Computed values

We ran r2SCAN meta-GGA on Gd₂SCl₄ (C2/c) and found that its highest mode slope is 6.3 cm-1/GPa, its highest mode Gruneisen parameter is 1.03, its least Gruneisen parameter of modes from 50 cm-1 is 0.89 and its bulk modulus is 50 GPa. We ran r2SCAN+rVV10 on LiAgHfTe₃ (P2₁/m) and found that its nearest neighbours (Ag–Te) is 2.70 Å, its nearest neighbours (Hf–Te) is 2.86 Å and its nearest neighbours (Li–Te) is 2.96 Å. When Li2UMo2O10 (P-1) is calculated with r2SCAN meta-GGA, the electron density of states mass is 37 m_e, the effective density of conduction states at 300 K is 5.7e+21 per cm³, the distance to the next conduction band is 0.14 eV, the hole mass is 15 m_e, the hole density of states mass is 15 m_e and the effective density of valence states at 300 K is 1.4e+21 per cm³. When C₈H₁₁Cl₂N₃O₄ (P1̄) is calculated with r2SCAN+rVV10 shifted to the HSE06 gap, the onset of direct absorption at 1 per μm is 4.87 eV, the calculated onset above band gap is 0.08 eV, the onset of direct absorption at 10 per μm is 5.08 eV, the direct absorption at 589 nm is 0.00 per μm and the efficiency of an ideal solar cell 0.5 μm thick by direct absorption is 0.0 %. When CaSn (Cmcm) is calculated with r2SCAN meta-GGA, the shear modulus is 25.8 GPa, the Young's modulus is 64.3 GPa, the Poisson ratio is 0.24, the density is 4.35 g/cm³, the hydrostatic bulk modulus is 41.7 GPa and the universal anisotropy index is 0.42. When Y₃ZrIr₈ (R3m) is calculated with r2SCAN meta-GGA, the colour CIELAB (L*) is 85, the colour CIELAB (a*) is 2, the colour CIELAB (b*) is -3 and the colour CIELAB (C*) is 3. When HfCo₄Si₂ (P4₂/mnm) is calculated with r2SCAN meta-GGA, the magnetic moment is 0.78 μB per atom. When Y₃BiRu₄O₁₄ (R3̄m) is calculated with r2SCAN meta-GGA, the bulk modulus is 201 GPa. We ran PET-MAD-S 1.6 (machine-learned potential) on K₂LiSb (R3m) (remark: without LO-TO splitting) and found that its highest zone-center phonon is 239 cm⁻¹. We ran HSE06 hybrid DFT on Na3Co2SbO6 (C2/m) and found that its sizes of the largest moments within atomic spheres (Co) is 2.64 μB. In experiments on it, the ordered moment is 1.79 μB (for Co, 1.5 K, neutron powder diffraction). When Rh₃Pd₃Zn₃InGa₂ (Cmm2) is calculated with HSEsol, the volume is 13.9 Å³ per atom. We ran r2SCAN meta-GGA on TaNiGe (Pnma) and found that its shear modulus is 83.1 GPa, its Young's modulus is 221 GPa, its Poisson ratio is 0.33, its density is 12.4 g/cm³, its hydrostatic bulk modulus is 217 GPa and its universal anisotropy index is 0.57. When a dilute Ru dopant in delta-tungsten mononitride (P6̄m2) is calculated with r2SCAN meta-GGA (remark: it replaces W), the heat of solution at saturation is 0.30 eV and the change of volume is 1.0 Å³ per solute atom. When α-Zr₅Si₄ is calculated with r2SCAN meta-GGA (remark: without LO-TO splitting), the highest zone-center phonon is 401 cm⁻¹. We ran HSE06 hybrid DFT on CuMgAs (P6₃mc) (remark: doubtful) and found that its calculated smallest direct gap is 0.876 eV. When ScCu₅ (P6/mmm) is calculated with r2SCAN meta-GGA, the shear modulus is 53.6 GPa, the Young's modulus is 142 GPa, the Poisson ratio is 0.32, the density is 7.34 g/cm³, the hydrostatic bulk modulus is 133 GPa and the universal anisotropy index is 0.05.